Within r2SCAN, Zr8AgAuIn2 (space group C2/m) (+3% biaxial strain in the (001) plane) is found to have a lowest Γ-point phonon frequency excluding acoustic modes (imaginary reported as negative) of 55.74 cm^-1.
Sn2LaNaO6 (space group R3) (with the lattice vectors of NaLaTi2O6) was studied in r2SCAN, where its lowest Γ-point phonon frequency excluding acoustic modes (imaginary reported as negative) equals 27.51 cm^-1.
Within PET-OMat-S (machine-learned potential), GaAl2N2P (space group Cm) is found to have a lowest Γ-point phonon frequency excluding acoustic modes (imaginary reported as negative) of 162.3 cm^-1.
RbKNaSb (space group P63mc) was studied in PBEsol, where its lowest Γ-point phonon frequency excluding acoustic modes (imaginary reported as negative) equals 37.17 cm^-1.
Zr2HfSiO8 (space group I-42m) (pressurized to 20 GPa) was studied in r2SCAN, where its lowest Γ-point phonon frequency excluding acoustic modes (imaginary reported as negative) equals 143.5 cm^-1, its average electronic part of the relative permittivity equals 4.511, its static refractive index n(0) averaged over directions equals 2.124 and its birefringence (ne − no) equals -0.063.
Within CHGNet 0.3.0 (machine-learned potential), AlTi2N MAX phase is found to have a lowest Γ-point phonon frequency excluding acoustic modes (imaginary reported as negative) of 42.01 cm^-1.
ordered Sn0.25Ge1.75C (space group P3m1) (+1% uniaxial deformation along [11-20], cell otherwise fixed) was studied in PET-MAD-S 1.6 (machine-learned potential), where its lowest Γ-point phonon frequency excluding acoustic modes (imaginary reported as negative) equals 51.45 cm^-1.
NbSi2C3 (space group P63mc) was studied in PBEsol, where its lowest Γ-point phonon frequency excluding acoustic modes (imaginary reported as negative) equals 43.80 cm^-1.
Within r2SCAN, IrY2Si (space group Amm2) (+1% strain applied along the [001] axis) is found to have a lowest Γ-point phonon frequency excluding acoustic modes (imaginary reported as negative) of 92.06 cm^-1.
Within PBEsol, ordered AlP0.5As0.5 (space group P3m1) (-2.4% (0001) biaxial strain) is found to have a lowest Γ-point phonon frequency excluding acoustic modes (imaginary reported as negative) of 79.16 cm^-1, a mean phonon thermal conductivity κph at a temperature of 300 K of 44.20 W m-1 K-1, a 300 K lattice thermal conductivity (LTC) transverse to the c axis of 47.59 W m-1 K-1, a phonon thermal conductivity along the c-axis at 300 K of 37.42 W m-1 K-1 and an average lattice thermal conductivity of the isotopically pure crystal at 300 K of 44.20 W m-1 K-1.
Within SevenNet-0 (machine-learned potential), InAg2Pt (space group I-4m2) (remark: doubtful: it relaxed to a cell whose proportions differ from the given one's by over 8%) is found to have a lowest Γ-point phonon frequency excluding acoustic modes (imaginary reported as negative) of 73.11 cm^-1.
GaAl4N5 (space group Immm) was studied in r2SCAN, where its lowest Γ-point phonon frequency excluding acoustic modes (imaginary reported as negative) equals 164.4 cm^-1, its mean phonon thermal conductivity κph at a temperature of 300 K equals 30.54 W m-1 K-1 and its average lattice thermal conductivity of the isotopically pure crystal at 300 K equals 30.73 W m-1 K-1.
Ni2Al3 (space group Immm) (+2% equibiaxial strain in (100), other strain components zero) was studied in PBEsol, where its lowest Γ-point phonon frequency excluding acoustic modes (imaginary reported as negative) equals 78.17 cm^-1.
Ga2InPSb2 (space group Cm) was studied in PBEsol, where its lowest Γ-point phonon frequency excluding acoustic modes (imaginary reported as negative) equals 43.11 cm^-1, its mean phonon thermal conductivity κph at a temperature of 300 K equals 10.92 W m-1 K-1 and its average lattice thermal conductivity of the isotopically pure crystal at 300 K equals 11.03 W m-1 K-1.
Nb (space group Fddd) was studied in optB88-vdW, where its lowest Γ-point phonon frequency excluding acoustic modes (imaginary reported as negative) equals 25.20 cm^-1.
Within HSE06, IrMo3 (space group Pm-3n) (+1% strain applied along the [111] axis) is found to have a lowest Γ-point phonon frequency excluding acoustic modes (imaginary reported as negative) of 74.38 cm^-1.
Ga3CuIn2O6 (space group C2/m) (-1.5% (001) biaxial strain) was studied in PBEsol, where its lowest Γ-point phonon frequency excluding acoustic modes (imaginary reported as negative) equals 41.64 cm^-1.
Within MACE-MPA-0 (machine-learned potential), NiPt2Mo (space group P4/mmm) is found to have a lowest Γ-point phonon frequency excluding acoustic modes (imaginary reported as negative) of 67.61 cm^-1.
L12 Rh3Nb (+1.5% (110) biaxial strain) was studied in PBEsol, where its lowest Γ-point phonon frequency excluding acoustic modes (imaginary reported as negative) equals 133.4 cm^-1.
PtLaSbO6 (space group P312) (-1.6% (0001) biaxial strain) was studied in PBEsol, where its lowest Γ-point phonon frequency excluding acoustic modes (imaginary reported as negative) equals 119.8 cm^-1, its average electronic part of the relative permittivity equals 4.910, its static refractive index n(0) averaged over directions equals 2.216 and its birefringence (ne − no) equals -0.187.
Within PBEsol, ordered Hg0.25Zn0.75Se (space group R3m) is found to have a lowest Γ-point phonon frequency excluding acoustic modes (imaginary reported as negative) of 24.10 cm^-1 and a 300 K lattice thermal conductivity (LTC) transverse to the c axis of 2.860 W m-1 K-1.
SbRh3 (space group Pm-3m) (+2.4% biaxial strain in the (001) plane) was studied in HSE06, where its lowest Γ-point phonon frequency excluding acoustic modes (imaginary reported as negative) equals 104.7 cm^-1.
Within r2SCAN, RuSi4P4 (space group P1) is found to have a lowest Γ-point phonon frequency excluding acoustic modes (imaginary reported as negative) of 202.4 cm^-1.
Within HSE12, cubic perovskite CaFeO3 (space group Pm-3m) is found to have a lowest Γ-point phonon frequency excluding acoustic modes (imaginary reported as negative) of 110.8 cm^-1.
Within r2SCAN, PbCs2Cl4Br2 (space group I4/mmm) (with the lattice vectors of Cs2GeCl4Br2) is found to have a lowest Γ-point phonon frequency excluding acoustic modes (imaginary reported as negative) of 39.69 cm^-1.
ZnPt2Zr (space group P4/mmm) was studied in r2SCAN, where its lowest Γ-point phonon frequency excluding acoustic modes (imaginary reported as negative) equals 49.82 cm^-1.
GeO2 (space group Pna21) (-1% strain applied along the [100] axis) was studied in r2SCAN, where its lowest Γ-point phonon frequency excluding acoustic modes (imaginary reported as negative) equals 86.75 cm^-1, its average electronic part of the relative permittivity equals 2.697 and its static refractive index n(0) averaged over directions equals 1.642. In experiments on unstrained GeO2 (P42/mnm), the electronic permittivity is 4.1 (in the basal plane). In experiments on unstrained GeO2 (amorphous), the refractive index is 1.608 (at 589 nm, 293 K).
Ag6Cu (space group R-3) was studied in PBEsol, where its lowest Γ-point phonon frequency excluding acoustic modes (imaginary reported as negative) equals 92.53 cm^-1.
NbLa2KO6 (space group C2/m) (-2% (001) biaxial strain) was studied in HSE06, where its lowest Γ-point phonon frequency excluding acoustic modes (imaginary reported as negative) equals 98.60 cm^-1.
Within PET-MAD-S 1.6 (machine-learned potential), MoVTa4 (space group P4/mmm) is found to have a lowest Γ-point phonon frequency excluding acoustic modes (imaginary reported as negative) of 67.13 cm^-1.
ZnHg3CdS5 (space group R3m) (pressurized to 1 GPa) was studied in PBEsol, where its lowest Γ-point phonon frequency excluding acoustic modes (imaginary reported as negative) equals 19.49 cm^-1.
InBSb2 (space group P-4m2) (+2% uniaxial deformation along [100], cell otherwise fixed) was studied in r2SCAN, where its lowest Γ-point phonon frequency excluding acoustic modes (imaginary reported as negative) equals 29.90 cm^-1.